Computed values

With LDA, we obtain for Ga3N2As (No. 119) a volume of 14.2 Å³/atom.
Calculations on HfCrAs2 (No. 164) (+2% isotropic strain within the (0001) plane) with PET-OMat-S (machine-learned potential) yield a volume of 18.8 Å³/atom.
With r2SCAN, we obtain for Al2CO (P-4m2) a volume of 11.1 Å³/atom.
Calculations on AlGaCuNb (No. 47) with r2SCAN yield a volume of 14.7 Å³/atom.
With r2SCAN, we obtain for Sc2O3 (No. 38) a volume of 13.8 Å³/atom. Experiment gives Sc2O3 (Ia-3) a volume of 11.96 Å³/atom (diffraction).
Calculations on In4TeSe2S (No. 8) with r2SCAN+rVV10 yield a volume of 30.3 Å³/atom.
Calculations on RhCaSiN (No. 129) with r2SCAN yield a volume of 15.6 Å³/atom.
Calculations on Mg2Ba3As4 (No. 12) (under an applied pressure of 6 GPa) with SOGGA yield a volume of 25.5 Å³/atom.
Calculations on TiPtPd2 (Cmcm) with EAM (force field) yield a volume of 15.6 Å³/atom.
With r2SCAN, we obtain for Hg3Zn2Se5 (Cm) (+2% uniaxial strain along [100]) a volume of 26.8 Å³/atom.
Calculations on SnMgS2 (No. 186) with rVV10 yield a volume of 25.7 Å³/atom.
With r2SCAN, we obtain for Li2MgI4 (Cmmm) a volume of 30.8 Å³/atom.
With rVV10, we obtain for Ga2In2Se3Te (No. 8) (+2% isotropic strain within the (100) plane) a volume of 30.3 Å³/atom.
Calculations on NaAg3F6 (Amm2) with r2SCAN yield a volume of 15.5 Å³/atom.
With r2SCAN+rVV10, we obtain for CrZnCsTe3 (No. 11) a volume of 32.6 Å³/atom.
Calculations on AlScY2O6 (No. 148) with r2SCAN yield a volume of 11.3 Å³/atom.
With r2SCAN, we obtain for Lu2Te4O11 (No. 15) a volume of 14.1 Å³/atom. Experimentally, it has a volume of 13.98 Å³/atom (293 K, diffraction).
With r2SCAN, we obtain for Ga5Cu2La (No. 71) a volume of 17.5 Å³/atom.
Calculations on In6Hf (No. 225) with WC yield a volume of 24.4 Å³/atom.
Calculations on PtBr2 (Pa-3) with LDA yield a volume of 21.3 Å³/atom.
With rev-vdW-DF2, we obtain for NbZr2HfSe8 (No. 10) a volume of 24.0 Å³/atom.
With r2SCAN, we obtain for Y4CON2 (No. 139) a volume of 14.9 Å³/atom.
Calculations on C14H13NO4S (No. 2) with r2SCAN+rVV10 yield a volume of 9.5 Å³/atom.
Calculations on Ru6Th2C5 (No. 127) with r2SCAN yield a volume of 13.3 Å³/atom. In the lab, Ru6Th2C5 (P4/mbm) shows a volume of 13.37 Å³/atom (diffraction).